Experimental results

[experimental] BaBiO3 (Fm-3m, 40 atoms per cell, diffraction): unit cell volume = 676 Å³
[experimental] CeN (Fm-3m, 8 atoms per cell, diffraction): unit cell volume = 126 Å³